Calculated properties

With r2SCAN meta-GGA, we obtain for Pt₂Hf in Cmcm, orthorhombic a shear elastic modulus of 52.8 GPa, an elastic modulus (E) of 146 GPa, a Poisson ratio of 0.38, a theoretical density of 18.4 g/cm3, a bulk modulus B of 198 GPa and an elastic anisotropy (universal index) of 3.0.

Calculations on InPt₂Ge in Pmmn, orthorhombic with r2SCAN meta-GGA yield a shear elastic modulus of 35.2 GPa, an elastic modulus (E) of 98.0 GPa, a Poisson ratio of 0.39, a theoretical density of 12.9 g/cm3, a bulk modulus B of 146 GPa and an elastic anisotropy (universal index) of 7.6.

With DFT (PBEsol), we obtain for Hf₃ON in Fddd, orthorhombic a shear elastic modulus of 73 GPa and an elastic modulus (E) of 197 GPa.

Calculations on SnAlLa₆ in P4/mmm, tetragonal with r2SCAN meta-GGA yield a shear elastic modulus of 23.8 GPa, an elastic modulus (E) of 59.7 GPa, a Poisson ratio of 0.26, a theoretical density of 6.41 g/cm3, a bulk modulus B of 40.8 GPa and an elastic anisotropy (universal index) of 0.37.

Calculations on ScNiIrSi2 in I-4m2 with r2SCAN meta-GGA yield a shear elastic modulus of 77.6 GPa, an elastic modulus (E) of 202 GPa, a Poisson ratio of 0.30, a theoretical density of 7.96 g/cm3, a bulk modulus B of 166 GPa and an elastic anisotropy (universal index) of 0.15.

With r2SCAN meta-GGA, we obtain for Nb₅ZrC₆ in C2/m, monoclinic a shear elastic modulus of 207 GPa, an elastic modulus (E) of 504 GPa, a Poisson ratio of 0.22, a theoretical density of 7.55 g/cm3, a bulk modulus B of 298 GPa and an elastic anisotropy (universal index) of 0.16.

Calculations on SnCaBa in Pnma, orthorhombic with r2SCAN+rVV10 yield a shear elastic modulus of 20 GPa and an elastic modulus (E) of 50 GPa.

Calculations on Ir₅Co in C2/m, monoclinic with r2SCAN meta-GGA yield a shear elastic modulus of 207 GPa, an elastic modulus (E) of 515 GPa, a Poisson ratio of 0.24, a theoretical density of 20.5 g/cm3, a bulk modulus B of 335 GPa and an elastic anisotropy (universal index) of 0.26.

With r2SCAN meta-GGA, we obtain for Y4Pt3Zn in Pmm2 a shear elastic modulus of 30.9 GPa, an elastic modulus (E) of 83.8 GPa, a Poisson ratio of 0.35, a theoretical density of 9.32 g/cm3, a bulk modulus B of 95.6 GPa and an elastic anisotropy (universal index) of 0.42.

Calculations on ordered ZrGe₀.₂₅Si₀.₇₅ in Pm, monoclinic with r2SCAN meta-GGA yield a shear elastic modulus of 93.3 GPa, an elastic modulus (E) of 230 GPa, a Poisson ratio of 0.23, a theoretical density of 6.04 g/cm3, a bulk modulus B of 144 GPa and an elastic anisotropy (universal index) of 0.39.

Calculations on Zr3TaMn8 in Cm with r2SCAN meta-GGA yield a shear elastic modulus of 83.2 GPa, an elastic modulus (E) of 187 GPa, a Poisson ratio of 0.12, a theoretical density of 7.75 g/cm3, a bulk modulus B of 82.4 GPa and an elastic anisotropy (universal index) of 0.07.

Calculations on VBaO₃ in P1, triclinic with r2SCAN+U yield a shear elastic modulus of 70.8 GPa, an elastic modulus (E) of 178 GPa, a Poisson ratio of 0.25, a theoretical density of 6.02 g/cm3, a bulk modulus B of 121 GPa and an elastic anisotropy (universal index) of 0.30.

With r2SCAN meta-GGA, we obtain for Pt₄PmNa in F-43m, cubic a shear elastic modulus of 69.5 GPa, an elastic modulus (E) of 182 GPa, a Poisson ratio of 0.31, a theoretical density of 14.3 g/cm3, a bulk modulus B of 158 GPa and an elastic anisotropy (universal index) of 0.21.

In experiments on TiN (Fm-3m), the shear modulus is 176.2 GPa and the Young's modulus is 450 GPa (298 K). Calculations on rock-salt TiN in Fm-3m with r2SCAN meta-GGA yield a shear elastic modulus of 202.3 GPa and an elastic modulus (E) of 495 GPa.

Calculations on W₂BeCN₂ in R3m, rhombohedral with r2SCAN meta-GGA yield a shear elastic modulus of 199 GPa and an elastic modulus (E) of 497 GPa.

With r2SCAN+U, we obtain for Cu₂YO₄ in C2/c, monoclinic a shear elastic modulus of 72 GPa and an elastic modulus (E) of 191 GPa.

With r2SCAN+rVV10, we obtain for Ba₆Ge₂NF in Fm-3m, cubic a shear elastic modulus of 25.7 GPa, an elastic modulus (E) of 63.0 GPa, a Poisson ratio of 0.23, a theoretical density of 5.29 g/cm3, a bulk modulus B of 38.3 GPa and an elastic anisotropy (universal index) of 0.18.

With r2SCAN meta-GGA, we obtain for ZnMnZr₄Ca₂As₇ in R3m, rhombohedral a shear elastic modulus of 54 GPa and an elastic modulus (E) of 133 GPa.

Calculations on Zn₅Zr₄Ca in P4/mmm, tetragonal with r2SCAN meta-GGA yield a shear elastic modulus of 46.1 GPa, an elastic modulus (E) of 118 GPa, a Poisson ratio of 0.28, a theoretical density of 6.30 g/cm3, a bulk modulus B of 90.7 GPa and an elastic anisotropy (universal index) of 0.89.

With r2SCAN meta-GGA, we obtain for Au₂Pd₃Mn₃ in Cmmm, orthorhombic a shear elastic modulus of 58.1 GPa, an elastic modulus (E) of 154 GPa, a Poisson ratio of 0.32, a theoretical density of 11.8 g/cm3, a bulk modulus B of 143 GPa and an elastic anisotropy (universal index) of 0.68.

Calculations on Ta₃C₂ in R-3m, rhombohedral with r2SCAN meta-GGA yield a shear elastic modulus of 178 GPa and an elastic modulus (E) of 444 GPa.

With r2SCAN+rVV10, we obtain for CdAg₂GeSe₄ in Pc, monoclinic a shear elastic modulus of 13 GPa and an elastic modulus (E) of 35 GPa.

Calculations on In₄PdRhSr₂ in Amm2, orthorhombic with r2SCAN meta-GGA yield a shear elastic modulus of 27.5 GPa, an elastic modulus (E) of 70.7 GPa, a Poisson ratio of 0.28, a theoretical density of 7.18 g/cm3, a bulk modulus B of 50.7 GPa and an elastic anisotropy (universal index) of 0.87.

Calculations on La₃SiO₂N₃ in Fmm2, orthorhombic with r2SCAN meta-GGA yield a shear elastic modulus of 73.6 GPa, an elastic modulus (E) of 189 GPa, a Poisson ratio of 0.28, a theoretical density of 6.68 g/cm3, a bulk modulus B of 142 GPa and an elastic anisotropy (universal index) of 0.13.

With r2SCAN meta-GGA, we obtain for SrMg4Al in Pmma a shear elastic modulus of 24.4 GPa, an elastic modulus (E) of 59.0 GPa, a Poisson ratio of 0.21, a theoretical density of 2.22 g/cm3, a bulk modulus B of 33.5 GPa and an elastic anisotropy (universal index) of 0.82.

With r2SCAN meta-GGA, we obtain for Zr4GaGe3 in Pm a shear elastic modulus of 75.6 GPa, an elastic modulus (E) of 190 GPa, a Poisson ratio of 0.26, a theoretical density of 7.18 g/cm3, a bulk modulus B of 130 GPa and an elastic anisotropy (universal index) of 0.62.

Calculations on CmNi in Cmcm, orthorhombic with r2SCAN meta-GGA yield a shear elastic modulus of 23 GPa and an elastic modulus (E) of 62 GPa.

With r2SCAN meta-GGA, we obtain for BaSrAu2In2 in P-3m1 a shear elastic modulus of 12.9 GPa, an elastic modulus (E) of 35.1 GPa, a Poisson ratio of 0.36, a theoretical density of 8.04 g/cm3, a bulk modulus B of 34.0 GPa and an elastic anisotropy (universal index) of 1.1.

Calculations on ZnP3O9 in Cc with r2SCAN meta-GGA yield a shear elastic modulus of 29.0 GPa, an elastic modulus (E) of 70.2 GPa, a Poisson ratio of 0.21, a theoretical density of 3.10 g/cm3, a bulk modulus B of 39.3 GPa and an elastic anisotropy (universal index) of 0.45.

Calculations on Mo₂BaRb₂O₈ in R-3m, rhombohedral with r2SCAN meta-GGA yield a shear elastic modulus of 15.5 GPa, an elastic modulus (E) of 40.9 GPa, a Poisson ratio of 0.32, a theoretical density of 4.41 g/cm3, a bulk modulus B of 37.2 GPa and an elastic anisotropy (universal index) of 0.26.

In the lab, IrTe2 (Pa-3) shows a bulk modulus of 126 GPa (powder). In the lab, IrTe2 (P-3m1) shows a density of 10.3 g/cm³ (X-ray density). Calculations on pyrite-type iridium ditelluride with r2SCAN meta-GGA yield a shear elastic modulus of 61.2 GPa, an elastic modulus (E) of 157 GPa, a Poisson ratio of 0.28, a theoretical density of 10.8 g/cm3, a bulk modulus B of 121 GPa and an elastic anisotropy (universal index) of 0.18.

Calculations on ordered FeTe₁.₅Se₀.₅ in Pm, monoclinic with r2SCAN meta-GGA yield a shear elastic modulus of 30.7 GPa, an elastic modulus (E) of 76.1 GPa, a Poisson ratio of 0.24, a theoretical density of 6.67 g/cm3, a bulk modulus B of 46.7 GPa and an elastic anisotropy (universal index) of 0.34.